MoO₃ [R3c, No. 161], temperature: 300 by PET-MAD, anharmonic (SCPH), at 300 K, on a structure that the potential relaxed and DFT didn't -> volume at 300 K by SCPH in a learned potential 13.28 Å³ per atom, vibrational entropy at 300 K by SCPH in a learned potential 74.0 J/(mol K) [experiment: MoO3 (Pnma): volume = 12.69 Å³/atom (diffraction); MoO3 (orthorhombic, Pnma): standard entropy = 77.7 J/(mol K) (298 K)]